We ran r2SCAN on Mo₂AsP (Pmm2, #25) (4/4 SL) and found that its density of states within about 0.4 eV of the Fermi level is 0.424 states/eV per atom.
When CoAl₅ (I4/mcm, #140) is calculated with r2SCAN, the formation energy is -0.24 eV per atom.
When the (110) surface of FeIr2Ni8 (C2/m) (3.4 Å film) is calculated with vdW-DF, the magnetic moment is 0.86 μB per atom.
We ran HSE06 on BaAl₂Ge₂O₈ feldspar and found that its electronic permittivity is 2.61, its refractive index is 1.61, its birefringence is 0.016, its reflectance below the gap is 0.055 and its electronic polarisability is 16.5 Å³ per formula unit.
We ran r2SCAN+rVV10 and r2SCAN on AgAlSnSe₄ (I4̄, #82) and found that its strongest infrared line is 366 cm-1, its strongest infrared line's intensity is 577 km/mol, its total infrared intensity is 1454 km/mol and its highest polar longitudinal frequency is 382 cm-1.
We ran r2SCAN+U on Cs₄Ca₃PuCl₁₂ (Im3̄m, #229) and found that its site moments (Pu) is 5.44 μB.
We ran r2SCAN on Sr₃ZnIn (Cmcm, #63) and found that its unscreened plasma energy of free electrons is 2.61 eV, its least unscreened plasma energy over polarisations is 2.48 eV, its lowest plasmon is 9.27 eV, its plasmonic quality −ε1/ε2 at 633 nm is 0.88, its sunlight absorbed by an opaque piece is 36 % and its daylight through a 10 nm film is 46 %.
We ran r2SCAN on AgCd (Pm-3m) and found that its states at the Fermi level per eV per atom of its element (Ag 4d) is 0.028 and its states at the Fermi level per eV per atom of its element (Cd 4d) is 0.005.
When CuAu8Al2 (P-1) is calculated with r2SCAN, the electrons per atom (filled shells, Cu 3d) is 9.8, the band centre from the Fermi level (filled shells, Cu 3d) is -2.16 eV, the electrons per atom (filled shells, Au 5d) is 9.7, the band centre from the Fermi level (filled shells, Au 5d) is -4.81 eV, the electrons per atom (filled shells, Al 3p) is 2.5 and the band centre from the Fermi level (filled shells, Al 3p) is -4.42 eV.
When BaLaFe₂O₆ (P4/mmm, #123) is calculated with PBEsol+DMFT, the largest lasting moment of a d shell in the paramagnet is 4.164 μB and the largest instantaneous moment of a d shell is 4.266 μB.
When Ba₂AlSbO₆ (Fm3̄m, #225) (for T = 600 K) is calculated with r2SCAN, the lattice thermal conductivity is 4.6 W/(m K), the isotopically pure lattice thermal conductivity is 4.6 W/(m K), the lattice thermal conductivity in 100 nm grains is 3.4 W/(m K), the lattice thermal diffusivity is 1.5 mm²/s, the isochoric heat capacity is 3.07 MJ/(m³ K) and the heat capacity weighted anharmonic linewidth percent of frequency is 4.7.
We ran r2SCAN on BaIrPdGe₂ (I4̄m2, #119) and found that its field gradient Vzz (Ba) is -9.28 ×10²¹ V/m², its field gradient's asymmetry (Ba) is 0.00, its quadrupole coupling size (Ba) is 52.9 MHz, its highest NQR line (Ba) is 26.5 MHz, its field gradient Vzz (Pd) is 4.29 ×10²¹ V/m² and its field gradient's asymmetry (Pd) is 0.00.
We ran r2SCAN+U and HSE06 on BaMnSi₃O₉ (P6̄c2, #188) and found that its largest shear thickness coupling k2 is 0.0 %, its largest clamped film e31f is 0.05 C/m² and its largest harvesting figure is 0.04 GPa.
When Ba₄Ta₂O₉ (P6₃/m, #176) is calculated with r2SCAN+rVV10, the shear modulus is 35 GPa and the Young's modulus is 92 GPa.
We ran r2SCAN shifted to the HSE06 gap on La3O3Cl (R-3) and found that its refractive index at long wavelengths is 2.70, its electronic permittivity is 7.30, its refractive index at 589 nm is 2.10, its birefringence at long wavelengths is 0.063, its birefringence at 589 nm is 0.575 and its onset of direct absorption at 1 per μm is 1.17 eV.
When Zn₂Ni₃In (R3̄m, #166) is calculated with r2SCAN+rVV10, the density of states within about 0.2 eV of the Fermi level is 0.818 states/eV per atom.
We ran r2SCAN on MnPdGe (P6̄2m, #189) and found that its volume is 15.4 Å³ per atom. Experimentally, it has a volume of 15.17 Å³/atom (diffraction).
When Ba2MnGaTe5 (Cmc21) is calculated with r2SCAN+rVV10, the elastic constant (C11) is 61.1 GPa, the elastic constant (C12) is 19.6 GPa, the elastic constant (C13) is 24.3 GPa, the elastic constant (C22) is 34.7 GPa, the elastic constant (C23) is 20.5 GPa and the elastic constant (C33) is 45.0 GPa.
We ran rVV10 on HfVI₆ (P3̄1m, #162) (remark: not the ground state; doubtful: the gap is so narrow that the bands may be inverted) and found that its electron effective mass is 0.72 electron masses.
We ran r2SCAN on ZrTa₂W (P4/mmm, #123) and found that its electrons per atom (filled shells, Zr 4d) is 3.2, its band centre from the Fermi level (filled shells, Zr 4d) is -1.48 eV, its electrons per atom (filled shells, Ta 5d) is 4.0, its band centre from the Fermi level (filled shells, Ta 5d) is -1.93 eV, its electrons per atom (filled shells, W 5d) is 5.0 and its band centre from the Fermi level (filled shells, W 5d) is -2.19 eV.
We ran r2SCAN on Ba8SrCa3W4O24 (P-1) and found that its field gradient Vzz (Sr) is 1.69 ×10²¹ V/m², its field gradient's asymmetry (Sr) is 0.60, its quadrupole coupling size (Sr) is 12.5 MHz and its highest NQR line (Sr) is 2.02 MHz.
When IrTaO4 (I41md) is calculated with r2SCAN, the bulk over shear modulus is 3.03, the longitudinal sound speed is 5.98 km/s, the transverse sound speed is 2.87 km/s, the mean sound speed is 3.22 km/s, the Debye temperature is 427 K and the minimum lattice thermal conductivity is 1.3 W/(m K).
We ran r2SCAN on RbH₃ (R3m, #160) and found that its mean Bader charge (Rb) is 0.81 e and its mean Bader charge (H) is -0.27 e.
When Y₁₂Mn₅C₁₅ (P6̄2m, #189) is calculated with r2SCAN, the volume is 15.1 Å³ per atom.
When positive charge carriers (holes) in Ba₂In₂O₅ (barium indium oxide) (P4/mmm, #123) is calculated with r2SCAN+SOC (remark: The undoped crystal's own electrons and holes change the coefficient by 10 μV/K or more up to 10¹⁸ per cm³ at 600 K and up to 10¹⁹ at 900 K, and the second set's often at heavier doping and lower temperature too. Those values, of which some even have their sign reversed, hang on the gap, and on giving electrons and holes the same relaxation time. r2SCAN usually makes a gap too narrow. HSE06 gives these bands a gap of 1.45 eV), the highest power factor over relaxation time (300 K) is 13 ×10¹⁰ W/(m K² s), the highest power factor over relaxation time (600 K) is 33 ×10¹⁰ W/(m K² s) and the highest power factor over relaxation time (900 K) is 62 ×10¹⁰ W/(m K² s).
When SbNO2Cl6 (Cmmm) is calculated with LDA (remark: doubtful), the hole mass (harmonic mean over directions) is 1.641 m_e.
When LaAuZn2Al (Imm2) is calculated with r2SCAN, the wavelength (dip in reflectance) is 420 nm and the reflectance (dip in reflectance) is 44 %.
When Cu₂FeAsO₆ (P1, #1) is calculated with r2SCAN+U, the highest phonon frequency is 705 cm-1, the highest longitudinal phonon frequency at gamma is 705 cm-1, the mean phonon frequency is 361 cm-1, the Debye temperature of the mean phonon frequency is 692 K, the widest phonon gap is 0 cm-1 and the zero point energy is 67.1 meV/atom.
We ran SevenNet-l3i5 (machine-learned potential) on rock-salt InSe (Fm-3m) and found that its formation energy is -0.43 eV per atom. When InSe (R3m) is measured, the formation enthalpy is -118 kJ/mol (at 298 K).
We ran PBEsol on PdRh₂Ga₃ (P4/mmm, #123) and found that its lowest optical phonon at the zone centre (negative if imaginary) is 65.90 cm⁻¹, its resistivity from phonons at 300 K (in the basal plane) is 30.95 μΩ cm, its resistivity from phonons at 300 K (along c) is 19.93 μΩ cm, its electron-phonon coupling constant λ is 0.576 and its electrons' mean free path at 300 K is 6.499 nm.
We ran r2SCAN on Sc₄AgZn₃ (P4/mmm, #123) and found that its mean Bader charge (Sc) is 1.47 e, its mean Bader charge (Ag) is -1.54 e and its mean Bader charge (Zn) is -1.45 e.
When melt-quenched amorphous ZnO–SiO₂–Ga₂O₃ (59.5 mol% ZnO, 32.4 mol% SiO₂, 8.1 mol% Ga₂O₃) is calculated with r2SCAN+rVV10 (remark: a learned potential made the glass; this method failed its lab check; its conductivities tend to be low), the Allen-Feldman thermal conductivity (600 K) is 0.767 W/(m K).